Calculated properties

## GeTe in P21
HSE06+D3(BJ) results
volume: 28.6 Å³ per atom
observed: GeTe (Fm-3m): volume 26.81 Å³/atom (diffraction)

## CrCoRu2 in P4/mmm
r2SCAN results
plasma frequency: 6.11 eV
rms Fermi velocity: 4.53 ×10⁵ m/s
resistivity times mean free path: 6.51 ×10⁻¹⁶ Ω m²
lowest plasma frequency: 5.43 eV
highest plasma frequency: 6.43 eV
resistivity times mean free path along best axis: 5.96 ×10⁻¹⁶ Ω m²

## V12ZnGa3 in Pmmm
r2SCAN results
field gradient Vzz (Zn): -0.18 ×10²¹ V/m²
field gradient's asymmetry (Zn): 0.64
quadrupole coupling size (Zn): 0.517 MHz
highest NQR line (Zn): 0.145 MHz

## YU2O6 in Imm2
r²SCAN+U results
computed least direct gap: 0.82 eV
computed band gap with spin-orbit coupling: 0.51 eV

## Nb3Sb(PO4)6 in R3
r2SCAN results
mean Bader basin volume (Nb): 8.9 Å³
mean Bader basin volume (Sb): 15.7 Å³
mean Bader basin volume (P): 2.8 Å³
mean Bader basin volume (O): 16.6 Å³

## ordered Mg0.2Cd0.8Te in R3m
r²SCAN+rVV10 results
isochoric specific heat at 298 K: 0.217 J/(g K)

## Fd-3m Si(110) on Pnma Ca3SiO(100)
r²SCAN+rVV10 results
work of separation: 1.93 J/m²
shortest distance across: 2.23 Å
interface dipole: 2.78 eV

## Zn2SiO4-III in Pnma, +3% shear strain between [001] and [010]
HSE06 results
remark: without LO-TO splitting
top optical phonon: 1035 cm⁻¹

## AgRh2F12 in P-1
r²SCAN+rVV10 results
elastic constant (C44): 13.6 GPa
elastic constant (C55): 13.3 GPa
elastic constant (C66): 9.2 GPa
elastic constant (C14): -2.1 GPa
elastic constant (C15): 0.3 GPa
elastic constant (C16): 1.6 GPa

## TaNb2N3 in P-6m2
PBEsol results
shear modulus: 235 GPa
Young's modulus: 574 GPa

## LaPtGe2 in Cmcm
PBEsol + SOC results
resistivity at 300 K: 36.0 μΩ cm

## C3H20Cl2N2O5Pt in P-1, at a pressure of 1.5 GPa
r²SCAN+D3(BJ) results
lattice constant a: 6.169 Å
lattice constant b: 7.342 Å
lattice constant c: 12.81 Å
density: 2.635 g/cm³
mean distance to the nearest neighbour: 1.136 Å
shortest distance from Pt to its first shell of neighbours: 1.996 Å
observed: C3H20Cl2N2O5Pt (P-1): a = 6.197, b = 8.163, c = 12.978 Å (single crystal, 150 K, single-crystal X-ray diffraction, on the paper's own axes)